DFT results

compound; symmetry; case; theory; remark; result; experimental value
Cs₂AuAs; Cmcm; -; PET-OMat-S+D3(BJ) (machine-learned potential); -; "shear modulus (Hill average) 7.24 GPa; Young's modulus (Hill average) 18.75 GPa; Poisson's ratio (Hill average) 0.295; longitudinal speed of sound in a polycrystal 2.000 km/s; transverse speed of sound in a polycrystal 1.079 km/s; elastic Debye temperature 108.7 K"; -
RuIr₃ (111); I4/mmm; -; DFT (r2SCAN); -; surface energy 2.96 J/m²; -
ThRu₄Sb₁₂; Im3̄; -; a fit to the RPA's screening (on r2SCAN's bands); -; inverse range of the screening 1.32 Å⁻¹; -
Be₂ZnCdSe₄; Pc; -; OFR2; -; mean electron mass 0.18 electron masses; -
SrFe₂O₆; P3̄1m; -; r2SCAN+U; -; "density 4.39 g/cm³; energy above competing phases 94 meV/atom"; -
In₄GaSn₂; R3̄m; -; DFT (r2SCAN); -; "unscreened plasma energy of free electrons 6.97 eV; least unscreened plasma energy over polarisations 6.46 eV; lowest plasmon 11.92 eV; plasmonic quality −ε1/ε2 at 633 nm 1.3; sunlight absorbed by an opaque piece 18 %; daylight through a 10 nm film 16 %"; -
VFe; P2₁/m; -; DFT (PBEsol); "not the ground state; doubtful: the cells may differ in a second way, such as a distortion that only some of them made, so their differences needn't come from the stated change"; lowest optical phonon at the zone centre (negative if imaginary) 147.7 cm⁻¹; -
Zr₃Ni₂PtAl₃; P6̄2m; -; DFT (r2SCAN); -; "shear modulus 54.9 GPa; Young's modulus 147 GPa; Poisson ratio 0.34; density 7.45 g/cm³; hydrostatic bulk modulus 151 GPa; universal anisotropy index 2.1"; -
MnWF₆ (011̄2); R3̄; outermost layer F, subsurface 2 F; r2SCAN+U; -; surface energy 0.32 J/m²; -
Ba3Sr2Ag3; Cmcm; -; DFT (r2SCAN); -; net moment 0.09 μB per atom; -
MgTi₂O₅; Cmcm; -; DFT (r2SCAN); -; bulk modulus 102 GPa; bulk modulus = 158 GPa (karrooite, pseudobrookite type, disordered cations, isothermal, K' fixed at 4, high-pressure X-ray diffraction)
GaAl₂P₂As; I4̄m2; (001) plane strained biaxially by +4.5%; DFT (PBEsol); -; "energy relative to the unstrained cell 29.99 meV/atom; mean in-plane stress, positive in tension 4.826 GPa"; -
β-Ga₂O₃(100) covered by VNi₃; -; -; r2SCAN with HSE06 band edges; this method failed its lab check; "electron barrier 0.31 eV; hole barrier 3.87 eV"; -
Zn₃Al₂Te₆; C2; -; hybrid DFT (HSE06); -; "calculated least direct gap 2.28 eV; calculated band gap with spin-orbit coupling 2.02 eV"; -
Ca₂Sn₂As₃; C2/m; -; r2SCAN+rVV10; -; "daylight through a 10 nm film 39 %; width of hyperbolic range 0.31 eV; mean interband ε2 from 800 to 2500 nm 4.4"; -
SnTiO₃; P2₁/m; (010) plane strained biaxially by -1.2%; hybrid DFT (HSE06); -; calculated band gap 3.03 eV; unstrained SnTiO3 (R-3): band gap = 1.82 eV (powder, diffuse reflectance)
P63/mmc Ti3SiC2(10-12) on I4/mmm Ba2ZrO4(001); -; -; r2SCAN+rVV10; this method failed a lab check: work of separation; work of separation 0.93 J/m²; -
PbSe₂O₅; P2₁/c; -; DFT (r2SCAN); -; "energy above hull 0.0 meV/atom; cohesive energy 3.74 eV/atom; density 5.74 g/cm³; formation energy with spin-orbit coupling -0.936 eV/atom"; PbSe2O5 (monoclinic): density = 5.93 g/cm³ (X-ray diffraction)
SrCaHgAs2; Cmc21; -; r2SCAN+rVV10; -; "hole mass (along a) 0.12 m_e; hole mass (along b) 0.48 m_e; hole mass (along c) 0.83 m_e"; -
Li2(SH)(SeH); Pm; -; DFT (r2SCAN); -; "electrons per atom (filled shells, H 1s) 0.6; band centre from the valence band top (filled shells, H 1s) -4.30 eV; electrons per atom (filled shells, Se 4p) 4.9; band centre from the valence band top (filled shells, Se 4p) -1.55 eV; electrons per atom (filled shells, S 3p) 5.0; band centre from the valence band top (filled shells, S 3p) -2.00 eV"; -
Mg2Cu6P5; I4/mmm; -; DFT (r2SCAN); -; "reflectance (450 nm) 45 %; reflectance (550 nm) 40 %; reflectance (633 nm) 39 %; reflectance (650 nm) 39 %"; -
Sn₅Te₆ (101̄1); R3̄m; outermost layer Te, subsurface Sn, Te, Te, Sn, Te and Sn; r2SCAN+rVV10; -; work function 4.86 eV; -
ZnNiVO₄; C222₁; -; r2SCAN+U; -; energy of formation -1.93 eV per atom; -
LuCu₂Si; Cmcm; at the lattice parameters of YCu₂Si; DFT (r2SCAN); -; density of states within about 0.2 eV of the Fermi level 0.375 states/eV per atom; -
Rb₆NbI₁₂; R3̄; -; r2SCAN+rVV10; -; calculated whole band gap of the insulating spin 0.88 eV; -
Sr₂Ag₅Al₃; Ibam; -; DFT (r2SCAN); -; "electrons per atom (filled shells, Ag 4d) 9.8; band centre from the Fermi level (filled shells, Ag 4d) -5.28 eV; electrons per atom (filled shells, Al 3p) 2.8; band centre from the Fermi level (filled shells, Al 3p) -2.42 eV"; -
Rb₄H₃Cl; Cmmm; -; r2SCAN+rVV10; -; "nearest neighbours (Rb–H) 2.96 Å; nearest neighbours (Rb–Cl) 3.18 Å"; -
FrYTe₂; R3̄m; -; r2SCAN+rVV10; -; distance to the next valence band 0.00 eV; -
C₂H₅ClN₄; P2₁/c; -; r2SCAN+rVV10; -; "electron density of states mass 11 m_e; effective density of conduction states at 300 K 8.6e+20 per cm³; distance to the next conduction band 0.00 eV; hole mass 5.0 m_e; hole density of states mass 8.3 m_e; effective density of valence states at 300 K 6e+20 per cm³"; -
C15 HfMo₂(100)/M'-GdTaO₄(001) interface; -; -; r2SCAN+rVV10; this method failed a lab check: work of separation; work of separation 2.65 J/m²; -
Rb₅AuI₄; I4/mmm; -; r2SCAN+rVV10 shifted to the HSE06 gap; -; "refractive index at 589 nm (across c) 1.86; refractive index at 589 nm (along c) 1.84"; -
Hg3ZrSe2Br6; P21/c; -; PET-MAD-S 1.6 (machine-learned potential); -; volume 31.0 Å³ per atom; volume = 29.88 Å³/atom (diffraction)